Computed values

crystal	symmetry	case	theory	remark	result	expt.
cubic C (110) on top of half-Heusler HoNiSb (110)	-	-	r2SCAN+rVV10	-	shortest interatomic distance across the interface 2.08 Å	-
NbSe2	P6_3/mmc, No. 194	-1% biaxial strain in the (0001) plane	GFN1-xTB (tight binding)	-	cell volume per atom 17 Å³/atom	unstrained NbSe2 (P-6m2): volume = 21.56 Å³/atom (diffraction)
C15H15FN4O2S2	P-1, No. 2	-	r2SCAN+rVV10 shifted to the HSE06 gap	-	direct optical absorption onset E_onset at 1 μm⁻¹ 3.75 eV; calculated offset of the absorption onset above the band gap 0.04 eV; direct optical absorption onset E_onset at 10 μm⁻¹ 4.24 eV; direct absorption coefficient at 589 nm 0.00 per μm; ideal solar conversion efficiency of a 0.5 micron thick PV cell without phonon-assisted absorption 0.3 %	-
CaGe2MgRu2	P4mm, No. 99	-	DFT (r2SCAN)	-	mean imaginary part of the interband dielectric function from 800 to 2500 nm 18	-
Im-3m Na(110) on P6222 TaGe2(10-10)	-	-	r2SCAN+rVV10	-	work of separation W_sep 1.46 J/m²; shortest interatomic distance across the interface 2.84 Å; work function of Na minus that of TaGe2 -1.77 eV	-
IrMg2Rh9	P4/mmm, No. 123	-	DFT (r2SCAN)	-	dNN(Rh–Ir) 2.67 Å; Rh–Rh nearest-neighbor distance 2.67 Å; dNN(Mg–Rh) 2.70 Å	-
As2S3	C2/m, No. 12	-	r2SCAN+rVV10 shifted to the HSE06 gap	-	refractive index n (λ → ∞) 3.48; ε∞ 12.1; n at 589 nm 4.39; zero-frequency electronic birefringence Δn(0) 0.623; birefringence at 589 nm 1.894; direct optical absorption onset E_onset at 1 μm⁻¹ 1.62 eV	As2S3 (amorphous): refractive index = 2.4 (at 2000 nm); As2S3 (orpiment, P21/c): size of the birefringence = 0.6 (at 589 nm); As2S3 (phase not stated): electronic permittivity = 7.5
As4Cu2Mg2Sr3	P-3m1, No. 164	Sr-site Pm (Pm(Sr)), site 1a at 0 0 0	r2SCAN with HSE06 band edges	4f levels left out	charge-state transition level (0/+) referenced to the VBM 0.66 eV; charge-state transition level (0/+) under the CBM 0.34 eV; charge-state transition level (-/0) referenced to the VBM 0.93 eV; charge-state transition level (-/0) under the CBM 0.07 eV	-